Simulation summary

r2SCAN run on Nb8Al in Fmmm finished: energy of formation = -0.06 eV/atom
r2SCAN run on Pr-Cu-In compound PrCu2In in Fm-3m, #225 finished: states at the Fermi level per eV per atom of its element (Pr 5d) = 0.57, states at the Fermi level per eV per atom of its element (Cu 3d) = 0.085, states at the Fermi level per eV per atom of its element (In 5s) = 0.011, states at the Fermi level per eV per atom of its element (In 5p) = 0.40
r2SCAN with spin–orbit coupling run on SrSn2O3 (strontium tin oxide) in Pcca, #54, electrons as charge carriers finished: Seebeck coefficient at 300 K (doping 1e+18 per cm³) = -566 μV/K, Seebeck coefficient at 300 K (doping 1e+19 per cm³) = -369 μV/K, Seebeck coefficient at 300 K (doping 1e+20 per cm³) = -183 μV/K, Seebeck coefficient at 300 K (doping 1e+21 per cm³) = -48 μV/K
r2SCAN run on ScTaP in Pnma finished: rms displacement along one axis at 0 K (Sc) = 0.042 Å, rms displacement along one axis at 0 K (Ta) = 0.026 Å, rms displacement along one axis at 0 K (P) = 0.044 Å
r2SCAN run on chalcopyrite-type ZnGeP2 finished: band edge's slope at 300 K (valence edge at a fixed lattice) = 0.08 meV/K, band edge's zero point shift (valence edge at a fixed lattice) = 21 meV, band edge's shift at 300 K (valence edge at a fixed lattice) = 36 meV
r2SCAN with spin–orbit coupling run on Na2Pb3ThS6 in C2/m finished: valence spin splitting = 0.00 meV, valence spin splitting coefficient α = 0.00 eV Å, conduction spin splitting = 0.00 meV, conduction spin splitting coefficient α = 0.00 eV Å
r2SCAN run on MgFeB14 in Imma finished: energy above hull = 40 meV/atom, cohesive energy = 5.89 eV/atom, density = 3.11 g/cm³
r2SCAN+U run on YMnAlO5 (yttrium manganese aluminum oxide) in Pbam, #55, (100) surface plane, top layer 2 O, then Y, from the bulk band edges finished: surface electron affinity = 3.64 eV
r2SCAN run on gamma-TeO2 finished: energy of formation = -1.06 eV/atom; vs measured: TeO2 (P41212): formation enthalpy -322.7 kJ/mol, or -1.115 eV per atom
BEEF-vdW run on In8MgSe7 (indium magnesium selenide) in Cm, #8, middle dopant–dopant configuration (remark: doubtful: it includes the strain energy of another functional's geometry) finished: interaction energy of the pair (negative for attraction) = -0.437 eV
PBEsol run on Au4Se4IBr3 in P1, #1 finished: computed smallest direct gap = 0.539 eV
r2SCAN+rVV10 run on LiInAl2Cl8 (lithium indium aluminum chloride) in P-3m1, #164 finished: energy above hull = 49 meV/atom, cohesive energy = 3.59 eV/atom, density = 2.21 g/cm³